Calculated properties

- BaZn2(AsO4)2 (space group P21/c): r2SCAN average electron effective mass 0.45 m₀
- Pb2SeBr2 (space group R-3m), -3.6% uniaxial strain along [1-100], other dimensions held: LDA average electron effective mass 0.25 m₀
- GeV2Br6 (space group C2/m): r2SCAN+U+rVV10 average electron effective mass 0.89 m₀
- Na3As-type Rb3Sb: r2SCAN+rVV10 average electron effective mass 0.17 m₀
- Na3ScU2N6 (space group C2/m): r2SCAN average electron effective mass 7.30 m₀
- Na2InGaTe4 (space group Amm2): r2SCAN average electron effective mass 0.17 m₀
- GaSiTe (space group R-3m): r2SCAN+rVV10 average electron effective mass 0.27 m₀
- Li3CuNp2S6 (space group C2/m): r2SCAN average electron effective mass 12.00 m₀
- KPu2Cl7 (space group Cmmm): r2SCAN+rVV10 average electron effective mass 8.80 m₀
- BaSrNF (space group R3m): r2SCAN average electron effective mass 0.54 m₀
- Na3TbY2Te6 (space group C2/m): r2SCAN+rVV10 average electron effective mass 0.46 m₀
- KBiGeS3 (space group P21/m): r2SCAN+rVV10 average electron effective mass 0.43 m₀
- Sr3ZnTa2O9 (space group P-3m1): r2SCAN average electron effective mass 0.87 m₀
- Ba3SnO4 (space group Amm2): mTASK average electron effective mass 0.92 m₀
- chlorargyrite (AgCl): r2SCAN average electron effective mass 0.29 m₀ [measured: electron mass = 0.302 m_e]
- Ta2MoO8 (space group Cmm2), +1.6% biaxial strain in the (100) plane: PBEsol (remark: doubtful) average electron effective mass 5.04 m₀
- Pb3MgS4 (space group P4/mmm), biaxial ε_∥ = +3%, (001) plane: HSE06 average electron effective mass 0.19 m₀
- In4GaP5 (space group I-4): r2SCAN average electron effective mass 0.09 m₀
- O1-NiO2 (space group P-3m1): HSE06+D3 average electron effective mass 0.85 m₀
- BaMg(SO4)2 (space group R-3): r2SCAN average electron effective mass 0.51 m₀
- CaMnF4 (space group C2/c): r2SCAN+U average electron effective mass 0.56 m₀
- LiMgPSe4 (space group I-4): r2SCAN+rVV10 average electron effective mass 0.83 m₀
- Zr3TiO8 (space group P-43m), biaxial ε_∥ = +2.4%, (001) plane: PBEsol (remark: doubtful) average electron effective mass 2.45 m₀
- Ba3Sr2N2S2 (space group Cm): HSE06 average electron effective mass 0.35 m₀